Calculated properties

r2SCAN predicts that wurtz-kesterite Ag2FeSiS4 (remark: without LO-TO splitting) has a top zone-centre optical mode of 510 1/cm.
PET-OMat-S (machine-learned potential) gives SrCoF6 (R-3m) (remark: without LO-TO splitting) a top zone-centre optical mode of 582 1/cm.
r2SCAN predicts that beta-SrGeP2O8 (+1% uniaxial strain along [010], other dimensions held) (remark: without LO-TO splitting) has a top zone-centre optical mode of 1203 1/cm.
r2SCAN gives Ca3Bi2O7 (Cmc21) (remark: has imaginary modes; without LO-TO splitting) a top zone-centre optical mode of 510 1/cm.
MACE-MPA-0 (machine-learned potential) gives copper(II) oxide (P42/mmc) (on the lattice of AgO) (remark: without LO-TO splitting) a top zone-centre optical mode of 312 1/cm. As measured, unstrained CuO (monoclinic (tenorite), C2/c) has a highest zone-centre phonon of 625 cm⁻¹ (powder, 300 K, Raman spectroscopy).
r2SCAN gives MoSi2-type Ti2Pd (I4/mmm) (-4.5% biaxial strain in the (100) plane) (remark: without LO-TO splitting) a top zone-centre optical mode of 327 1/cm.
r2SCAN predicts that monoclinic Y2MoO6 (remark: without LO-TO splitting) has a top zone-centre optical mode of 874 1/cm.
MACE-MPA-0 (machine-learned potential) gives Nb4Ag3 (P6/mmm) (remark: without LO-TO splitting) a top zone-centre optical mode of 250 1/cm.
PBEsol gives HfIr (Pmma) (remark: without LO-TO splitting) a top zone-centre optical mode of 164 1/cm.
PBEsol predicts that silver aluminum oxide (Pna21) (-1.2% biaxial strain in the (001) plane) (remark: without LO-TO splitting) has a top zone-centre optical mode of 847 1/cm. As measured, unstrained AgAlO2 (3-layer polytype, R-3m) has a highest zone-centre phonon of 711 cm⁻¹ (powder, Raman).
r2SCAN+rVV10 gives tin(IV) selenide (I-42d) (remark: without LO-TO splitting) a top zone-centre optical mode of 244 1/cm.
SevenNet-0 (machine-learned potential) predicts that Fe2PtPd (P4/mmm) (remark: without LO-TO splitting) has a top zone-centre optical mode of 166 1/cm.
PBEsol predicts that Mn3FeNi4 (P4/mmm) (remark: without LO-TO splitting) has a top zone-centre optical mode of 279 1/cm.
PBEsol gives Cd3HgS3Se (P3m1) (remark: without LO-TO splitting) a top zone-centre optical mode of 286 1/cm.
PBEsol gives TiNiZnIn (F-43m) (remark: without LO-TO splitting) a top zone-centre optical mode of 224 1/cm.
PBEsol predicts that NiPt3Cu8 (P-3m1) (remark: without LO-TO splitting) has a top zone-centre optical mode of 256 1/cm.
LDA predicts that BeCu2GeS4 (I-42m) (remark: without LO-TO splitting) has a top zone-centre optical mode of 576 1/cm.
PBEsol gives Pt2Ag5 (C2/m) (remark: without LO-TO splitting) a top zone-centre optical mode of 177 1/cm.
HSE06 gives Y2Pt2In (Immm) (remark: without LO-TO splitting) a top zone-centre optical mode of 183 1/cm.
PET-OMat-S (machine-learned potential) predicts that Si13C (I-4m2) (on the lattice of Ge13C) (remark: without LO-TO splitting) has a top zone-centre optical mode of 492 1/cm.
EAM (force field) gives TiPt2Cu (I4/mmm) (remark: without LO-TO splitting) a top zone-centre optical mode of 273 1/cm.
N12 gives Cd3Hg2S4Te (Imm2) (remark: without LO-TO splitting) a top zone-centre optical mode of 270 1/cm.
r2SCAN predicts that Sr2Sc2O5 (C2/m) (remark: without LO-TO splitting) has a top zone-centre optical mode of 609 1/cm.
r2SCAN+rVV10 predicts that BaAg2GeTeS3 (P1) (remark: without LO-TO splitting) has a top zone-centre optical mode of 386 1/cm.
SOGGA predicts that WZnAl2 (I-4m2) (remark: without LO-TO splitting) has a top zone-centre optical mode of 368 1/cm.
PBEsol gives K2CsI2Br (Immm) (remark: without LO-TO splitting) a top zone-centre optical mode of 108 1/cm.
r2SCAN+rVV10 predicts that manganese phosphorus triselenide (C2/m) (remark: without LO-TO splitting) has a top zone-centre optical mode of 486 1/cm. Experiment gives MnPSe3 (rhombohedral layered, paramagnetic, R-3) a highest zone-centre phonon of 506 cm⁻¹ (90 K, Raman spectroscopy).
r2SCAN predicts that double perovskite Sr2GdNbO6 (remark: without LO-TO splitting) has a top zone-centre optical mode of 770 1/cm.
HSE06 gives Zr3N2 (R-3m) (remark: without LO-TO splitting) a top zone-centre optical mode of 500 1/cm.
r2SCAN gives pyrochlore Lu2V2O7 (-2.4% uniaxial strain along [110]) (remark: without LO-TO splitting) a top zone-centre optical mode of 787 1/cm.
r2SCAN gives BaTaO3 (Pm-3m) (remark: without LO-TO splitting) a top zone-centre optical mode of 552 1/cm.
r2SCAN+rVV10 gives ordered MoTe1.5Se0.5 (P3m1) (remark: without LO-TO splitting) a top zone-centre optical mode of 318 1/cm.